Calculated properties

Calculations on KLiSnS2 (space group No. 12) with HSE yield an a-axis lattice constant of 15.85 angstrom, a cell parameter along the b axis of 3.990 angstrom, a c-axis lattice parameter of 8.817 angstrom, a density of 2.772 g/cm^3, a mean NN distance of 2.566 angstrom and a conventional unit-cell parameter β of 100.3 degrees. Calculations on Sr substituting for Ba (site 1 of 3) in Ba5In4S7Te4 (space group Imm2) (20% Sr) with HSE yield an a-axis lattice constant of 4.364 angstrom, a cell parameter along the b axis of 39.41 angstrom, a c-axis lattice parameter of 7.365 angstrom, a mean dopant–neighbour distance over the 6 closest atoms of 3.157 angstrom and a change in average atomic volume of -1.761 %. With r²SCAN+D3(BJ), we obtain for W3VS8 (space group No. 187) an a-axis lattice constant of 3.169 angstrom, a c-axis lattice parameter of 24.58 angstrom, a density of 6.673 g/cm^3 and a mean NN distance of 2.391 angstrom. Calculations on La substituting for Y in YCuSi (space group P63/mmc) (1 in 8) with r²SCAN yield an a-axis lattice constant of 4.111 angstrom, a c-axis lattice parameter of 7.781 angstrom, a mean dopant–neighbour distance over the 12 closest atoms of 3.117 angstrom and a change in average atomic volume of 1.959 %. With r²SCAN, we obtain for Ga2AlAsSe3 (space group No. 8) an a-axis lattice constant of 13.10 angstrom, a cell parameter along the b axis of 3.894 angstrom and a c-axis lattice parameter of 6.833 angstrom. Calculations on a boron-for-gallium substitution in InGaAs2 (space group No. 166) (1 out of 7) with GGA-PBEsol yield an a-axis lattice constant of 3.892 angstrom, a c-axis lattice parameter of 19.00 angstrom, a mean dopant–neighbour distance over the 6 closest atoms of 2.470 angstrom and a change in average atomic volume of 1.667 %. With r²SCAN, we obtain for Sc2Ga4AlInO12 (space group No. 5) (uniaxially strained by -2% along [100]) an a-axis lattice constant of 9.466 angstrom, a cell parameter along the b axis of 9.116 angstrom, a c-axis lattice parameter of 5.334 angstrom, a density of 5.133 g/cm^3, a mean NN distance of 1.880 angstrom and a minimum first-shell coordination distance d_min of Ga of 1.822 angstrom. With HSE, we obtain for ScGaN2 (space group Cm) (-2% uniaxial strain along [010]) an a-axis lattice constant of 11.49 angstrom, a cell parameter along the b axis of 3.316 angstrom, a c-axis lattice parameter of 6.095 angstrom, a density of 4.776 g/cm^3, a mean NN distance of 1.971 angstrom and a minimum first-shell coordination distance d_min of Sc of 2.039 angstrom. Calculations on SrCaIr2Fe2Ge4 (space group No. 21) with r²SCAN yield an a-axis lattice constant of 5.795 angstrom, a cell parameter along the b axis of 10.80 angstrom, a c-axis lattice parameter of 5.823 angstrom, a density of 8.336 g/cm^3 and a mean NN distance of 2.606 angstrom. Calculations on RuIrO4 (space group No. 109) with r²SCAN yield an a-axis lattice constant of 6.338 angstrom and a c-axis lattice parameter of 6.273 angstrom. Calculations on Ga4PAsSb2 (space group No. 8) with r²SCAN yield an a-axis lattice constant of 13.75 angstrom, a cell parameter along the b axis of 4.137 angstrom, a c-axis lattice parameter of 7.168 angstrom, a density of 5.197 g/cm^3, a mean NN distance of 2.462 angstrom and a conventional unit-cell parameter β of 100.0 degrees. With r²SCAN, we obtain for Cr3N (space group No. 182) ((0001) biaxial strain, ε = -4.5%) an a-axis lattice constant of 4.424 angstrom, a c-axis lattice parameter of 4.501 angstrom, a density of 7.399 g/cm^3, a mean NN distance of 1.876 angstrom, a minimum first-shell coordination distance d_min of Cr of 1.876 angstrom and a maximum distance from Cr to its first-shell neighbors of 1.876 angstrom. Calculations on YZnIn (space group No. 12) with r²SCAN yield an a-axis lattice constant of 10.88 angstrom, a cell parameter along the b axis of 4.577 angstrom, a c-axis lattice parameter of 7.313 angstrom, a density of 6.604 g/cm^3, a mean NN distance of 2.785 angstrom and a conventional unit-cell parameter β of 132.0 degrees. Calculations on MoI2 (space group Cmce) with vdW-DF2 yield an a-axis lattice constant of 16.449 angstrom, a cell parameter along the b axis of 13.083 angstrom and a c-axis lattice parameter of 13.105 angstrom. When MoI2 (Cmce) is measured, a = 15.803, b = 12.562, c = 12.562 Å (diffraction, on the paper's own axes). Calculations on In2Al2P3As (space group No. 115) with HSE yield an a-axis lattice constant of 4.052 angstrom, a c-axis lattice parameter of 11.48 angstrom, a density of 3.978 g/cm^3, a mean NN distance of 2.460 angstrom, a minimum first-shell coordination distance d_min of Al of 2.398 angstrom and a maximum distance from Al to its first-shell neighbors of 2.409 angstrom. Calculations on CuSiO3·H2O (space group No. 148) with vdW-DF-cx yield an a-axis lattice constant of 14.615 angstrom and a c-axis lattice parameter of 7.771 angstrom. As measured, CuSiO3·H2O (R-3) has a = 14.61, c = 7.8 Å (dioptase (phenacite type)). With r²SCAN, we obtain for Bi2Se3 (space group No. 159) an a-axis lattice constant of 9.762 angstrom, a c-axis lattice parameter of 7.468 angstrom, a density of 7.058 g/cm^3, a mean NN distance of 2.702 angstrom, a minimum first-shell coordination distance d_min of Se of 2.674 angstrom and a maximum distance from Se to its first-shell neighbors of 3.076 angstrom. Measurements on Bi2Se3 (tetradymite, R-3m) find a density of 7.51 g/cm³. Calculations on WMoIrCo (space group Pmmm) (+1.2% biaxial strain in the (001) plane) with r²SCAN yield an a-axis lattice constant of 3.843 angstrom, a cell parameter along the b axis of 3.851 angstrom, a c-axis lattice parameter of 3.800 angstrom, a density of 15.68 g/cm^3, a mean NN distance of 2.702 angstrom and a minimum first-shell coordination distance d_min of Co of 2.702 angstrom. Calculations on FeSi2 (space group No. 225) ((111) biaxial strain, ε = +0.5%) with r²SCAN yield an a-axis lattice constant of 5.351 angstrom, a density of 4.857 g/cm^3, a mean NN distance of 2.314 angstrom, a minimum first-shell coordination distance d_min of Fe of 2.314 angstrom, a maximum distance from Fe to its first-shell neighbors of 2.318 angstrom and a perpendicular strain ε⊥ along the (111) normal of -0.585 %. Measurements on unstrained FeSi2 (Cmce) find a density of 4.9 g/cm³ (300 K). Measurements on unstrained FeSi2 (γ, cubic CaF2 type, Fm-3m) find a = 5.43 Å (metastable phase). Calculations on Pt4GeSi (space group P4/mmm) with r²SCAN yield an a-axis lattice constant of 3.956 angstrom and a c-axis lattice parameter of 6.146 angstrom. With AM05, we obtain for cubic perovskite SrTiO3 an a-axis lattice constant of 3.896 angstrom. When it is measured, a = 3.905 Å (cubic perovskite, single crystal, XRD). Calculations on GeS (space group No. 74) (under 6 GPa) with r²SCAN+D3(BJ) yield an a-axis lattice constant of 3.370 angstrom, a cell parameter along the b axis of 3.898 angstrom, a c-axis lattice parameter of 13.50 angstrom, a density of 3.921 g/cm^3, a mean NN distance of 2.206 angstrom and a minimum first-shell coordination distance d_min of Ge of 2.206 angstrom. Experimentally, GeS (amorphous) at ambient pressure has a density of 3.31 g/cm³. Calculations on FePd2Cu (space group No. 123) with GGA-PBEsol yield an a-axis lattice constant of 2.720 angstrom and a c-axis lattice parameter of 7.092 angstrom. With HSEsol, we obtain for B20 RuGe (space group P213) an a-axis lattice constant of 4.792 angstrom. Experiment gives it a = 4.85 Å (cubic).